First-principles data

According to r²SCAN, C40 TaSi2 (space group P6422) has a ρλ product along the least favorable axis of 20.3 ×10⁻¹⁶ Ω m².
At the r²SCAN level, famatinite-type InGa3N4 shows a calculated band gap of 1.38 eV. When In0.25Ga0.75N (alloy, wurtzite, P63mc) is measured, the band gap is 2.71 eV (film, spectroscopic ellipsometry).
At the r²SCAN+rVV10 level, tetragonal Bi2O2Te(112) deposited on tetragonal BaTe2(101) shows a work of separation (WoS) of 0.78 J/m^2 and a closest atomic contact across the interface of 2.64 angstrom.
According to r²SCAN, SrNb8O14 (space group Pbam) has an elastic stiffness constant C11 of 231 GPa, an elastic stiffness constant C12 of 145 GPa, an elastic stiffness constant C13 of 120 GPa, an elastic stiffness constant C22 of 348 GPa, an elastic stiffness constant C23 of 134 GPa and an elastic stiffness constant C33 of 378 GPa.
At the r²SCAN level, YPtIn (space group #189) shows a high-frequency edge of the phonon DOS of 185 cm^-1, a mean phonon frequency of 113 cm^-1, a θD (from mean phonon frequency) of 216 K, a largest phonon band gap of 0 cm^-1, a vibrational zero-point energy of 20.9 meV/atom and a constant-volume specific heat capacity at 298 K of 0.183 J g⁻¹ K⁻¹.
At the r²SCAN level, VMnRuSi (space group #216) shows a nearest-neighbour Mn–Si distance of 2.50 angstrom, a nearest-neighbour V–Mn distance of 2.50 angstrom and a nearest-neighbour V–Ru distance of 2.50 angstrom.
At the r²SCAN+rVV10 level, Zr3Se5 (space group #2) shows a cell volume per atom of 23.9 A^3/atom.
At the r²SCAN+U level, LiCrGe2O6 (space group #14) shows a mean combined spin moment of each Cr atom and the polarization it induces of 3 Bohr magnetons.
According to r²SCAN, Cs3In3(PO4)4 (space group C2/c) has an elastic stiffness constant C11 of 108 GPa, an elastic stiffness constant C12 of 41.9 GPa, an elastic stiffness constant C13 of 35.1 GPa, an elastic stiffness constant C22 of 88.8 GPa, an elastic stiffness constant C23 of 29.0 GPa and an elastic stiffness constant C33 of 124 GPa.
At the r²SCAN level, Ag2CdSiSe2S2 (space group #42) (for T = 300 K) shows a phonon frequency below which 50% of the heat is carried of 26 cm^-1 and a phonon frequency below which 90% of the heat is carried of 140 cm^-1.
At the HSE level, AlGeO3 (space group #162) shows a cell volume per atom of 11.6 A^3/atom.
At the r²SCAN+rVV10 level, MnSn2Te4 (space group #12) (for T = 300 K) shows a phonon frequency below which 50% of the heat is carried of 28 cm^-1 and a phonon frequency below which 90% of the heat is carried of 69 cm^-1.
At the r²SCAN level, the (110) surface of RbLiF2 (space group C2/c) (ending in LiF over RbF) shows a specific surface energy of 0.43 J/m^2.
According to r²SCAN+rVV10, KTlGeS3 (space group #12) has an occupied Ge 4s band center relative to the valence band maximum of -9.94 eV, an electron occupation of the 4p subshell per germanium atom of 2.2, an electron occupation of the 3p subshell per sulfur atom of 4.7 and an occupied S 3p band center relative to the valence band maximum of -2.10 eV.
According to r²SCAN, La5Al2Sn5 (space group #12) has an imaginary part of the interband dielectric function at 0.5 eV of 34, an imaginary part of the interband dielectric function at 0.75 eV of 32, an imaginary part of the interband dielectric function at 1 eV of 31, an imaginary part of the interband dielectric function at 1.25 eV of 30, an imaginary part of the interband dielectric function at 1.5 eV of 24 and an imaginary part of the interband dielectric function at 2 eV of 17.
According to GGA-PBEsol, Na2YInO4 (space group P2/m) has an arithmetic mean of the Voigt and Reuss shear moduli of 55.08 GPa, a polycrystalline Young's modulus (Hill) of 137.6 GPa, a Poisson's ratio from the Hill-averaged bulk and shear moduli of 0.249, a polycrystalline longitudinal elastic wave velocity vl of 5.749 km s⁻¹ and a shear sound speed (polycrystalline) of 3.322 km s⁻¹.
According to AM05, RbCu2Zn2As3 (space group #115) has a formation energy per atom of -0.08 eV/atom.
According to r²SCAN+rVV10, MnSb4S7 (space group #12) has a Curie-Weiss temperature θCW of -90 K.
According to r²SCAN, La3SiN (space group #62) has a cell volume per atom of 25.3 A^3/atom.
According to r²SCAN+rVV10, C16H12BrClO2S (space group #2) has an electron DOS mass mde of 5.2 m_e, an effective density of states for electrons at T = 300 K of 3e+20 per cm³, an energy of the next conduction band above the lowest one of 0.25 eV, a hole mass of 6.2 m_e, a density-of-states mass md* for holes of 4.9 m_e and an effective valence band density of states (300 K) of 2.7e+20 per cm³.
At the r²SCAN level, Rh4Pt4In (space group #139) shows an electron occupation of the 5p subshell per indium atom of 2.1 and a barycentre of the filled part of the In 5p band referenced to the Fermi energy of -4.22 eV.
At the r²SCAN+rVV10 level, Cs2EuBr4 (space group #139) shows a cell volume per atom of 43.5 A^3/atom.
According to r²SCAN, Hf12.1Al10.6La9.2Zr4.8O63.4 glass (remark: a learned potential made the glass) has an εs of 16.995.
According to r²SCAN with HSE06 band edges, substitutional As on the Se site in Be2TeSe (space group #122) has an E_ZPL (electron capture, initial charge 0) of 2.23 eV, a relaxation energy E_rel (electron capture, initial charge 0) of 0.19 eV, an average phonon energy for electron capture in charge state 0 of 57 meV, a lower-bound estimate of the Huang–Rhys parameter S for electron trapping in charge state 0 of 3.4, a classical CC-diagram barrier to nonradiative electron trapping by a defect of charge 0 of 5.39 eV and a luminescence band maximum for radiative capture of an electron by the defect with charge 0 of 2.03 eV.